Simulation summary

formula & space group & case & method & result & experimental value \\
\hline
V2AlC MAX phase & P63/mmc & -1.5% biaxial strain in the (10-10) plane, other dimensions held & DFT-HSE06 & computed band gap 0.00 eV & unstrained V2AlC (MAX phase, P63/mmc): band gap 0 eV (a metal, no gap) \\
La$_{2}$TiIr$_{4}$P$_{3}$ & No. 115 & - & DFT-r2SCAN & formation energy -1.10 eV atom⁻¹ & - \\
Zr$_{4}$Co$_{2}$Zn$_{5}$ & No. 10 & - & DFT-r2SCAN & mean atomic volume 17.1 A^3/atom & - \\
La$_{2}$AgInSe$_{5}$ & No. 62 & - & r2SCAN+rVV10 & n(Ag 4d) per atom summed over filled states 9.8; DOS-weighted average of E − E$_{VBM}$ over occupied Ag 4d states -3.71 eV; n(La 5d) per atom summed over filled states 1.8; n(La 4f) per atom summed over filled states 0.2; DOS-weighted average of E − E$_{VBM}$ over occupied La 4f states -1.55 eV; n(In 5s) per atom summed over filled states 1.0 & - \\
SrAlSi & No. 187 & - & DFT-r2SCAN & thermal expansion coefficient along the a axis at 300 K 6.1 ppm/°C; axial thermal expansivity (1/b)(db/dT) at 300 K 6.1 ppm/°C; α$_{c}$(300 K) 29.0 ppm/°C & - \\
NiZrSnS$_{3}$ & No. 11 & - & DFT-HSE06 & computed smallest direct gap 0.81 eV; computed band gap with SOC 0.76 eV; computed SOC-corrected minimum direct gap 0.81 eV & - \\
Sr2CuO2I & R-3m & -0.8% biaxial strain in the (0001) plane & WC & computed band gap 2.47 eV & - \\
Nb$_{3}$CuC & No. 63 & - & DFT-r2SCAN & Nb 4d partial density of states at the Fermi level per eV per Nb atom 1.11; Cu 3d partial density of states at the Fermi level per eV per Cu atom 0.30; C 2p partial density of states at the Fermi level per eV per C atom 0.074 & - \\
Sr$_{3}$Ir$_{4}$Ge$_{4}$ & No. 71 & - & DFT-r2SCAN & ρλ along the worst axis 52.0 ×10⁻¹⁶ Ω m² & - \\
ilmenite-type MgGeO3 & R-3 & - & DFT-r2SCAN & band gap energy E$_{g}$ at T = 300 K (r2SCAN) 4.02 eV & MgGeO3 (Pbca): optical gap 5.68 eV (polycrystal, 295 K, diffuse reflectance) \\
Mg$_{14}$NiAlO$_{16}$ & No. 123 & - & r2SCAN+U shifted to the HSE06 gap & computed optical absorption onset relative to E$_{g}$ 3.04 eV; direct absorption onset at α = 10 μm⁻¹ 6.42 eV; α$_{dir}$(589 nm) 0.034 per μm; theoretical maximum power conversion efficiency of a 0.5 μm thick solar cell from direct absorption 1.7 % & - \\
Cu(O$_{2}$)F & No. 31 & - & DFT-r2SCAN & average spin moment per Cu atom including induced moments 0.77 μB & - \\
Mg$_{2}$SO & No. 65 & applied [010]–[100] shear of +3.6% & r2SCAN+D3(BJ)-ATM & low-frequency dielectric constant 6.4 & - \\
perrierite-type Sr$_{4}$Ti$_{5}$Si$_{4}$O$_{22}$ & No. 12 & - & DFT-r2SCAN & ω$_{LO}$,max 1147 1/cm & - \\
Bi$_{2}$Cu$_{2}$O$_{5}$ & No. 15 & - & r2SCAN+rVV10 & largest atom-resolved magnetic moment 0.57 μB; J$_{s}$ 0.00 T; lowest energy among non-FM spin configurations, referenced to FM -76 meV per magnetic atom & - \\
InTiVBr6 & C2 & - & r2SCAN+U+rVV10 shifted to the HSE06 gap & computed optical absorption onset relative to E$_{g}$ 0.15 eV; direct absorption onset at α = 10 μm⁻¹ 2.19 eV; α$_{dir}$(589 nm) 5.6 per μm; theoretical maximum power conversion efficiency of a 0.5 μm thick solar cell from direct absorption 20.2 % & - \\